r²SCAN predicts that Ag4Se2F (space group Cmcm) has an average imaginary part of the interband relative permittivity (800–2500 nm) of 6.8.
r²SCAN predicts that Ag4SF (space group P-1) has an energy offset between the first and second valence bands of 1.07 eV.
r²SCAN gives Ca2Cu2Ag (space group P4/mbm) an ε2^inter(0.5 eV) of 34, an ε2^inter(0.75 eV) of 49, an ε2^inter(1 eV) of 43, an ε2^inter(1.25 eV) of 29, an ε2^inter(1.5 eV) of 18 and an ε2^inter(2 eV) of 7.0.
r²SCAN+rVV10 gives KCuZrTeS2 (space group Cmcm) a Cu-3d N(EF) per eV per Cu atom of 0.013, a Zr-4d N(EF) per eV per Zr atom of 0.23, a Te-5s N(EF) per eV per Te atom of 0.001, a Te-5p N(EF) per eV per Te atom of 0.040 and a S-3p N(EF) per eV per S atom of 0.015.
r²SCAN gives Ba3P6O6N8 (space group P-3) a static dielectric constant ε0 of 11.
r²SCAN predicts that B4As3P (space group I-42m) has an atomic volume of 13 A^3/atom.
HSE06 + SOC gives mobile electrons in Heusler Ru2TiSn a S (600 K, doping 1e+18 cm⁻³) of -364 uV/K, a S (600 K, doping 1e+19 cm⁻³) of -589 uV/K, a S (600 K, doping 1e+20 cm⁻³) of -398 uV/K and a S (600 K, doping 1e+21 cm⁻³) of -204 uV/K.
PET-OMat-S (machine-learned potential) predicts that ZrMoN2 (space group P312) has a GH of 132.6 GPa, a Young's modulus (Voigt–Reuss–Hill average) of 341.4 GPa, an elastic constant C11 of 378.7 GPa, an elastic constant C12 of 180.2 GPa, an elastic constant C13 of 187.0 GPa and an elastic constant C33 of 589.6 GPa.
r²SCAN predicts that SrAuAl2 (space group Cmcm) has a width of the hyperbolic frequency range of 0.00 eV and an average imaginary part of the interband relative permittivity (800–2500 nm) of 38.
r²SCAN + SOC predicts that stannite CuZn2GaSe4 (space group I-42m) (remark: The undoped crystal's own electrons and holes change the coefficient by 10 μV/K or more up to 10¹⁸ per cm³ at 900 K, and the second set's often at heavier doping and lower temperature too. Those values hang on the gap, and on giving electrons and holes the same relaxation time. r2SCAN usually makes a gap too narrow. HSE06 gives these bands a gap of 1.73 eV) has a S (undoped, τ ∝ 1/DOS, 600 K) of -825 uV/K and a S (undoped, τ ∝ 1/DOS, 900 K) of -532 uV/K.
GGA-PBEsol gives Cu2RhAl3 (space group Cmmm) a lowest optical phonon frequency at Γ (imaginary shown as negative) of 69.38 cm-1.
r²SCAN predicts that a neutral Si vacancy in DyOs2Si2 (space group I4/mmm) (Si-rich) has a formation enthalpy of 4.6 eV.
r²SCAN predicts that Ba3F8 (space group Cm) (remark: has imaginary modes; without LO-TO splitting) has a highest-frequency Γ mode without LO–TO splitting of 442 cm-1.
r²SCAN+rVV10 predicts that Cs2InSbI6 (space group R-3) has an average Bader charge of Cs of 0.86 e, an average Bader charge of In of 0.71 e, an average Bader charge of Sb of 0.93 e and an average Bader charge of I of -0.56 e.
r²SCAN gives Ag2CdGeSe2Te2 (space group C2) (-0.5% uniaxial strain along [010]) a lattice parameter along the a axis of 13.80 Å, a lattice parameter b of 6.102 Å, a length of lattice vector c of 6.120 Å, a ρ_calc of 5.798 g cm⁻³, an average nearest-neighbor distance of 2.549 Å and a distance from tellurium to the closest atom in its first coordination shell of 2.615 Å.
HSE gives molybdenum trioxide-II (+4.5% biaxial strain in the (001) plane, other dimensions held) a calculated electronic band gap of 3.8 eV. As measured, unstrained MoO3 (Pnma) has a band gap of 2.8 eV (powder, diffuse reflectance).
r²SCAN+rVV10 shifted to the HSE06 gap gives C16H22La2O14P4 (space group P-1) a direct optical absorption onset E_onset at 1 μm⁻¹ of 4.93 eV, a calculated onset–gap separation (E_onset − E_gap) of 0.01 eV, a direct optical absorption onset E_onset at 10 μm⁻¹ of 5.19 eV, a direct optical absorption coefficient α at λ = 589 nm of 0.00 per μm and an ideal solar cell efficiency for a 0.5 μm thick absorber with direct absorption only of 0.0 %.
r²SCAN predicts that Mg2Cu3Au4 (space group C2/m) has a Cu-3d N(EF) per eV per Cu atom of 0.076 and an Au-5d N(EF) per eV per Au atom of 0.055.
r²SCAN predicts that the (111) surface of MnCo10B3 (space group Fm-3m) has a specific surface energy of 2.4 J m⁻².
HSE06 + SOC gives mobile electrons in gamma-lithium beryllium silicate a largest ratio of power factor to scattering time at room temperature of 3.1 ×10¹⁰ W/(m K² s), a largest ratio of power factor to scattering time at 600 K of 8.7 ×10¹⁰ W/(m K² s) and a largest ratio of power factor to scattering time at 900 K of 16 ×10¹⁰ W/(m K² s).
GGA-PBEsol predicts that MgGa2HfO6 (space group R3) (-1.2% uniaxial strain along [11-20]) has a lowest optical phonon frequency at Γ (imaginary shown as negative) of 139.8 cm-1, an average electronic part of the relative permittivity of 4.304 and a n∞ (orientational average) of 2.075.
r²SCAN gives FeRh2O6 (space group P-31m) an average Fe spin magnetic moment within the atomic sphere of 3.73 μB.
r²SCAN+rVV10 gives C2H6Cd3I6N2O2 (space group Pnnm) a mean Cd Bader volume of 18.0 Å³, a mean C Bader volume of 7.1 Å³, a mean O Bader volume of 16.8 Å³, a mean N Bader volume of 19.2 Å³, a mean H Bader volume of 4.4 Å³ and a mean I Bader volume of 45.9 Å³.
r²SCAN predicts that Ti10HgPbSb4 (space group I422) has a total magnetic moment per atom of 0.0 μB per atom.
PET-MAD-S 1.6+D3(BJ) (machine-learned potential) gives an isolated sheet of LaFI2 (two layers, turned 180°, I over F) a binding energy per unit area between the two layers of 0.232 J m⁻².
r²SCAN predicts that ZrNbAs (space group Pmmn) has an optical reflectivity R at 450 nm of 53 %, an optical reflectivity R at 550 nm of 54 %, an optical reflectivity R at 633 nm of 53 % and an optical reflectivity R at 650 nm of 53 %.
r²SCAN gives L12 VPd3 an atomic volume of 15 A^3/atom. Experimentally, VPd3 (I4/mmm) has a volume of 14.34 Å³/atom (diffraction).
r²SCAN gives Nb6MoCo (space group I4/mmm) a total magnetic moment per atom of 0.1 μB per atom.
r²SCAN + SOC predicts that p-type transport in YbMg2Bi2 (space group P-3m1) (remark: The undoped crystal's own electrons and holes change the coefficient by 10 μV/K or more up to 10²¹ per cm³ at 300 K, up to 10²¹ at 600 K and up to 10²¹ at 900 K, and the second set's often at heavier doping and lower temperature too. Those values, of which some even have their sign reversed, hang on the overlap, and on giving electrons and holes the same relaxation time. r2SCAN can close a real gap; The holes are so heavy that they may hop rather than move in bands, which the calculation assumes) has a S (300 K, doping 1e+18 cm⁻³) of -65 uV/K, a S (300 K, doping 1e+19 cm⁻³) of -65 uV/K, a S (300 K, doping 1e+20 cm⁻³) of -66 uV/K and a S (300 K, doping 1e+21 cm⁻³) of -75 uV/K.
rVV10 predicts that rhombohedral tungsten disulfide has a formation energy per atom of -0.9 eV atom⁻¹. As measured, WS2 (P63/mmc) has a formation enthalpy of -259.41 kJ/mol (298 K).
r²SCAN gives SrPt5Ge2 (space group Immm) a formation energy per atom of -0.7 eV atom⁻¹.
SevenNet-l3i5 (machine-learned potential) gives substitutional Sn on the In site in InAl2As3 (space group Pmn2_1) (1 in 4) a ΔE_sub of 0.6 eV.